{"formula": "C₈H₂₄O₁₂Si₈", "sg": "R-3", "xc": "r2SCAN+rVV10", "maximum phonon wavenumber [1/cm]": 3136, "mean phonon frequency [1/cm]": 1026, "Debye temperature from the mean lattice vibrational frequency [K]": 1968, "largest frequency gap in the phonon band structure [1/cm]": 1569, "zero-point energy [meV per atom]": 190.8, "specific heat c_v at 298 K [kJ/(kg K)]": 1.10}
{"formula": "LiCdBO3", "sg": "P-1", "xc": "r²SCAN", "average frequency weighted by the Li partial VDOS [1/cm]": 448, "average frequency weighted by the Cd partial VDOS [1/cm]": 124, "average frequency weighted by the B partial VDOS [1/cm]": 887, "average frequency weighted by the O partial VDOS [1/cm]": 481}
{"formula": "Ca₆InO₈", "sg": "Fm-3m", "case": "neutral missing oxygen atom (5-fold site), 30-site supercell", "xc": "r²SCAN", "mean outward displacement of first-shell atoms from the defect site [Å]": 0.187, "largest atomic shift in the host crystal [Å]": 0.209}
{"formula": "Au₂NiIn", "sg": "I4/mmm", "xc": "HSE", "theoretical E_g [eV]": 0.00}
{"formula": "BiFeCr₂O₈", "sg": "C2/m", "xc": "r2SCAN with spin–orbit coupling", "orbital magnetic moment of chromium with spins along the b axis [Bohr magnetons]": -0.039}
{"formula": "Ir₂Zn₆Ga", "sg": "C2/m", "xc": "r²SCAN", "CIE 1976 lightness": 76, "CIE a*": -1, "CIELAB b*": 1, "C* (CIELAB color)": 1}
{"formula": "Ti₂MoNi", "sg": "P4/mmm", "xc": "SCAN+rVV10", "E_form [eV per atom]": -0.30}
{"formula": "CaCl2", "sg": "P42/mnm", "xc": "the relaxation of a second structure type (r2SCAN)", "theoretical Kohn–Sham gap of the fluorite phase [eV]": 5.36}
{"formula": "Al₂Se₂Te", "sg": "I4₁md", "case": "at p = 8 GPa", "xc": "HSE", "V/N [A^3/atom]": 23.4}
{"formula": "cuprous aluminum tetrabromide", "sg": "P-42c", "case": "copper-site thulium", "xc": "HSE", "remark": "4f levels left out", "charge-state transition level (+/2+) referenced to the VBM [eV]": 1.73, "charge-state transition level (+/2+) under the CBM [eV]": 2.26, "charge-state transition level (0/+) referenced to the VBM [eV]": 1.89, "charge-state transition level (0/+) under the CBM [eV]": 2.10, "charge-state transition level (2-/0) referenced to the VBM [eV]": 3.62, "charge-state transition level (2-/0) under the CBM [eV]": 0.36}
{"formula": "VPt₄", "sg": "I4/m", "xc": "AM05", "remark": "doubtful: it includes the strain energy of another functional's geometry", "E_form [eV per atom]": -0.37}
{"formula": "Au3Cd", "sg": "I4/mmm", "xc": "r²SCAN", "second-order elastic constant C11 [GPa]": 151, "second-order elastic constant C12 [GPa]": 119, "second-order elastic constant C13 [GPa]": 122, "second-order elastic constant C33 [GPa]": 155, "second-order elastic constant C44 [GPa]": 37.9, "second-order elastic constant C66 [GPa]": 26.8}
{"formula": "YAu₂Ga₃", "sg": "C2/m", "xc": "r²SCAN", "width of the photon-energy range with hyperbolic dispersion [eV]": 0.00, "⟨ε_2^inter⟩ (800–2500 nm)": 39}
{"formula": "PbZn₄SeTe₄", "sg": "I4/mmm", "xc": "SCAN", "DOS near E_F (about ±0.2 eV) [states/eV per atom]": 0.384}
{"formula": "NbNi₂", "sg": "Immm", "case": "under biaxial strain of +3.6% in the (001) plane", "xc": "r²SCAN", "DOS near E_F (about ±0.2 eV) [states/eV per atom]": 0.697, "mean carrier speed at the Fermi energy [10⁵ m/s]": 3.610, "energy relative to the unstrained structure [meV per atom]": 34.49, "mean biaxial stress (tension positive) [GPa]": 11.42}
{"formula": "Pd₃In₂As", "sg": "Cmcm", "xc": "r²SCAN", "number of electrons in occupied 4d states per Pd atom": 9.2, "centre of gravity of the occupied Pd 4d states with respect to the Fermi energy [eV]": -3.45, "number of electrons in occupied 5s states per In atom": 1.2, "centre of gravity of the occupied In 5s states with respect to the Fermi energy [eV]": -5.63, "number of electrons in occupied 5p states per In atom": 1.8, "centre of gravity of the occupied In 5p states with respect to the Fermi energy [eV]": -3.30}
{"formula": "Fm-3m Rh(100) on 4H SiC(10-10)", "xc": "r2SCAN+rVV10", "remark": "this method failed a lab check: work of separation", "interface separation energy [J m-2]": 3.99}
{"formula": "HfFe₄Al", "sg": "F-43m", "xc": "r²SCAN", "B_0 [GPa]": 136}
{"formula": "CuNb₁₃O₃₃", "sg": "C2/m", "case": "native copper interstitial, under the most favorable growth conditions for the defect", "xc": "r2SCAN with HSE06 band edges", "remark": "further charges may be stable; By its imaginary polar vibration the perfect crystal would distort at 0 K, and these numbers are for the undistorted form", "formation energy in the +3 charge state with the Fermi level at the valence band maximum [eV]": -3.15, "formation energy in the +2 charge state with the Fermi level at the valence band maximum [eV]": -2.42, "formation energy in the +1 charge state with the Fermi level at the valence band maximum [eV]": -0.48}
{"formula": "Nb₅V₂Si", "sg": "I4/mcm", "xc": "r²SCAN", "E_form [eV per atom]": -0.16}
{"formula": "ScGaAl₂N₄", "sg": "P3m1", "case": "at p = 1.5 GPa", "xc": "r²SCAN", "lowest zone-center optical phonon frequency (negative if imaginary) [1/cm]": 113.9, "average κ_L at 300 K [W m⁻¹ K⁻¹]": 74.97, "lattice thermal conductivity κ_⊥ (normal to c) at 300 K [W m⁻¹ K⁻¹]": 95.75, "lattice thermal conductivity in the c direction at 300 K [W m⁻¹ K⁻¹]": 33.40, "average lattice thermal conductivity of the isotopically pure crystal at 300 K [W m⁻¹ K⁻¹]": 76.74}
{"formula": "C10H8ClN", "sg": "Pca21", "xc": "r2SCAN+rVV10", "hull distance [meV per atom]": 237, "cohesive energy [eV per atom]": 5.13, "mass density [g/cm^3]": 1.47}
{"formula": "Ag₆GeSO₈", "sg": "I4₁/amd", "xc": "r²SCAN", "lattice parameter a [Å]": 6.978, "lattice parameter c [Å]": 18.29, "mass density [g/cm^3]": 6.564, "nearest-neighbor distance averaged over all atoms [Å]": 1.861, "shortest Ge–neighbor distance in the first coordination shell [Å]": 1.767, "longest Ge–neighbour distance in the first coordination sphere [Å]": 1.767, "experiment": "a = 7.149, c = 18.063 Å (diffraction)"}
{"formula": "Au2ZnSn2", "sg": "P21/m", "xc": "r²SCAN", "second-order elastic constant C44 [GPa]": 33.9, "second-order elastic constant C55 [GPa]": 22.8, "second-order elastic constant C66 [GPa]": 13.9, "second-order elastic constant C15 [GPa]": -4.6, "second-order elastic constant C25 [GPa]": 9.1, "second-order elastic constant C35 [GPa]": 3.4}
{"formula": "SrCaMgTe₃", "sg": "C2/c", "xc": "r²SCAN", "remark": "without LO-TO splitting", "maximum zone-center phonon frequency (no LO-TO splitting) [1/cm]": 219}
{"formula": "ScAlO3 perovskite", "sg": "Pnma", "xc": "r²SCAN", "electronic dielectric constant": 4.11, "vibrational part of the static dielectric constant": 14.1, "n": 2.03, "refractive index anisotropy (Δn)": 0.058, "sub-gap reflectivity R": 0.115, "electronic polarizability [Å³ per formula unit]": 5.64}
{"formula": "SrGeS₂", "sg": "Pm", "case": "T = 600 K", "xc": "r²SCAN", "frequency at which the normalised accumulated lattice thermal conductivity for 100 nm crystallites reaches 50% [1/cm]": 62, "frequency at which the normalised accumulated lattice thermal conductivity for 100 nm crystallites reaches 90% [1/cm]": 154}
{"formula": "VW", "sg": "Fd-3m", "case": "in the TaW lattice", "xc": "GGA-PBEsol", "DOS near E_F (about ±0.2 eV) [states/eV per atom]": 1.127, "mean carrier speed at the Fermi energy [10⁵ m/s]": 4.247}
{"formula": "AgPbFeF₆", "sg": "P4₂nm", "xc": "r2SCAN+U shifted to the HSE06 gap", "static refractive index n(0)": 1.67, "electronic dielectric constant": 2.78, "optical constant n at 589 nm": 1.70, "long-wavelength Δn": 0.034, "589 nm birefringence": 0.036, "Abbe number": 26}
{"formula": "InB₅P₄As₂", "sg": "P3m1", "xc": "HSE", "V/N [A^3/atom]": 14.5}
{"formula": "rhombohedral vanadium trioxide", "xc": "r²SCAN", "optical constant n at 193 nm": 2.685}
{"formula": "NiCo2Ge2", "sg": "P4/mbm", "case": "at 20 GPa", "xc": "r²SCAN", "V/N [A^3/atom]": 11.0}